r2SCAN meta-GGA gives ilmenite cadmium metastannate (CdSnO3) [R-3] a linear CTE α_avg (300 K) of 6.868 10⁻⁶/K, a Grüneisen coefficient at a temperature of 300 K of 1.214, an isobaric heat capacity at 300 K of 99.30 J/(mol K) and a S_298.15 of 106.95 J/(mol K).

PET-OMAD-S (machine-learned potential) gives rock-salt magnesium selenide (MgSe) a linear CTE α_avg (300 K) of 19.64 10⁻⁶/K, a Grüneisen coefficient at a temperature of 300 K of 1.920, an isobaric heat capacity at 300 K of 48.76 J/(mol K) and a S_298.15 of 67.56 J/(mol K). In the lab, MgSe (Fm-3m) shows a heat capacity of 47.98 J/(mol K) (rock salt, 298 K) and a standard entropy of 62.76 J/(mol K) (rock salt, 298 K).

DFT (PBEsol) predicts that B2 LuZn [Pm-3m] has a linear CTE α_avg (300 K) of 11.86 10⁻⁶/K, a Grüneisen coefficient at a temperature of 300 K of 1.311, an isobaric heat capacity at 300 K of 50.56 J/(mol K) and a S_298.15 of 88.66 J/(mol K).

DFT (PBEsol) predicts that YScS2 [P4/mmm] has a linear CTE α_avg (300 K) of 12.56 10⁻⁶/K, a Grüneisen coefficient at a temperature of 300 K of 1.957, an isobaric heat capacity at 300 K of 94.04 J/(mol K) and a S_298.15 of 115.64 J/(mol K).

PET-OMAD-S (machine-learned potential) gives zinc-blende titanium nitride (TiN) a linear CTE α_avg (300 K) of 2.721 10⁻⁶/K, a Grüneisen coefficient at a temperature of 300 K of 0.641, an isobaric heat capacity at 300 K of 36.82 J/(mol K) and a S_298.15 of 32.42 J/(mol K). As measured, TiN (Fm-3m) has a heat capacity of 36.2 J/(mol K). As measured, TiN (cubic, Fm-3m) has a linear thermal expansion coefficient of 9.3 10⁻⁶/K. As measured, TiN (osbornite, Fm-3m) has a standard entropy of 30.24 J/(mol K) (298 K).

PET-OMAD-S (machine-learned potential) predicts that calcium pyrovanadate (Ca2V2O7) [C2/m] has a linear CTE α_avg (300 K) of 4.507 10⁻⁶/K, a Grüneisen coefficient at a temperature of 300 K of 0.461, an isobaric heat capacity at 300 K of 207.6 J/(mol K) and a S_298.15 of 229.6 J/(mol K). When Ca2V2O7 (P-1) is measured, the heat capacity is 213.9 J/(mol K) (298 K) and the standard entropy is 220.5 J/(mol K) (298 K).

PET-OMAD-S (machine-learned potential) predicts that ordered Al0.5In0.5NbO4 [Cm] has a linear CTE α_avg (300 K) of 2.402 10⁻⁶/K, a Grüneisen coefficient at a temperature of 300 K of 0.500, an isobaric heat capacity at 300 K of 112.74 J/(mol K) and a S_298.15 of 113.28 J/(mol K).

DFT (PBEsol) gives Cu2BaO2 [I41/amd] a linear CTE α_avg (300 K) of 8.328 10⁻⁶/K, a Grüneisen coefficient at a temperature of 300 K of 0.827, an isobaric heat capacity at 300 K of 107.75 J/(mol K) and a S_298.15 of 163.10 J/(mol K).

r2SCAN meta-GGA predicts that cobalt aluminide (CoAl) [R-3m] has a linear CTE α_avg (300 K) of 8.460 10⁻⁶/K, a Grüneisen coefficient at a temperature of 300 K of 1.600, an isobaric heat capacity at 300 K of 43.32 J/(mol K) and a S_298.15 of 40.78 J/(mol K). In experiments on CoAl (cubic, Pm-3m), the standard entropy is 54.4 J/(mol K) (298 K).

r2SCAN meta-GGA predicts that VAgCu2Te4 [P-42m] has a linear CTE α_avg (300 K) of 12.93 10⁻⁶/K, a Grüneisen coefficient at a temperature of 300 K of 0.772, an isobaric heat capacity at 300 K of 192.32 J/(mol K) and a S_298.15 of 320.88 J/(mol K).

r2SCAN meta-GGA gives Al4RuFe [Cmmm] a linear CTE α_avg (300 K) of 8.072 10⁻⁶/K, a Grüneisen coefficient at a temperature of 300 K of 1.567, an isobaric heat capacity at 300 K of 128.82 J/(mol K) and a S_298.15 of 124.08 J/(mol K).

DFT (PBEsol) gives HfZrC2 [P4/mmm] a linear CTE α_avg (300 K) of 5.410 10⁻⁶/K, a Grüneisen coefficient at a temperature of 300 K of 1.595, an isobaric heat capacity at 300 K of 75.72 J/(mol K) and a S_298.15 of 71.48 J/(mol K).

r2SCAN meta-GGA gives gallium nitride (GaN) [P42/mnm] a linear CTE α_avg (300 K) of 3.428 10⁻⁶/K, a Grüneisen coefficient at a temperature of 300 K of 0.763, an isobaric heat capacity at 300 K of 35.40 J/(mol K) and a S_298.15 of 32.76 J/(mol K). Experiment gives GaN (P63mc) a heat capacity of 35.4 J/(mol K) (single crystal, 298 K, DSC) and a standard entropy of 36.4 J/(mol K) (at 298 K, by low-temperature heat-capacity calorimetry). Experiment gives GaN (hexagonal, P63mc) a linear thermal expansion coefficient of 5.59 10⁻⁶/K (used for in-plane mismatch).

PET-OMAD-S (machine-learned potential) predicts that ScLuSi2O7 [C2] has a linear CTE α_avg (300 K) of 4.193 10⁻⁶/K, a Grüneisen coefficient at a temperature of 300 K of 0.721, an isobaric heat capacity at 300 K of 191.5 J/(mol K) and a S_298.15 of 190.2 J/(mol K).

r2SCAN meta-GGA predicts that vanadium (V) [Im-3m] has a linear CTE α_avg (300 K) of 8.119 10⁻⁶/K, a Grüneisen coefficient at a temperature of 300 K of 1.549, an isobaric heat capacity at 300 K of 24.65 J/(mol K) and a S_298.15 of 30.68 J/(mol K). Experimentally, V (Im-3m) has a linear thermal expansion coefficient of 7.8 10⁻⁶/K (295 K), a Grüneisen parameter of 1.29, a heat capacity of 25.4 J/(mol K) and a standard entropy of 28.94 J/(mol K) (298 K).

r2SCAN meta-GGA predicts that Pd4SO3 [I-42m] has a linear CTE α_avg (300 K) of 5.332 10⁻⁶/K, a Grüneisen coefficient at a temperature of 300 K of 0.962, an isobaric heat capacity at 300 K of 163.28 J/(mol K) and a S_298.15 of 181.12 J/(mol K).